DFT results

## Li3DySb2 (space group P-3m1), Cr on Li's site, site 2d at 1/3 2/3 0.15
r2SCAN with HSE06 band edges results
unpaired electron count at charge 0: 5

## BaHfBi2 (space group R-3m), +2% biaxial strain in the (0001) plane, other dimensions held
DFT (PBEsol) results
softest optical mode frequency at q = 0 (negative if unstable): 67.97 cm⁻¹

## Be2SiO4 (space group #148)
DFT (PBEsol) results
second-order elastic constant C33: 380 GPa
second-order elastic constant C44: 83.0 GPa
second-order elastic constant C66: 89.2 GPa
observed: C33 = 391 GPa, C44 = 91.4 GPa (phenacite, single crystal, 298 K)

## BiBrTe on antimonene
r2SCAN+rVV10 results
interlayer binding energy: 11.6 meV/Å^2
d_int: 3.73 Å
interfacial dipole: -0.00436 eV

## ZnCuRhNi (space group #216), neutral missing Rh atom (v_Rh), Rh-rich
DFT (r2SCAN) results
formation energy before relaxation: 1.15 eV
change in total magnetic moment: -0.8 μ_B

## GaCuS2 (space group #31)
HSE06 with spin–orbit coupling results
undoped electrical conductivity over relaxation time at 600 K: 0.0035 ×10¹⁸ per Ω m s
undoped electrical conductivity over relaxation time at 900 K: 0.063 ×10¹⁸ per Ω m s

## Co6Hf5Sc (space group #71)
DFT (r2SCAN) results
intraband plasma frequency: 3.93 eV
square root of the mean-square Fermi velocity: 5.07 ×10⁵ m/s
interconnect figure of merit ρλ: 17.0 ×10⁻¹⁶ Ω m²
lowest Drude plasma frequency: 3.71 eV
ωp,max: 4.17 eV
resistivity scaling figure of merit ρλ for the best axis: 15.4 ×10⁻¹⁶ Ω m²

## PbFeGe (space group #57)
MACE-MPA-0 (machine-learned potential) results
arithmetic mean of the Voigt and Reuss shear moduli: 23.16 GPa
Hill-averaged Young's modulus: 60.62 GPa
maximum zone-centre phonon frequency ω_max of the modelled cell: 182.5 cm⁻¹
relative energy E_rel (reference: Ima2 ordering): -71.51 meV atom⁻¹
Poisson's ratio from the Hill-averaged bulk and shear moduli: 0.309
longitudinal wave speed cL in a polycrystal: 2.907 km/s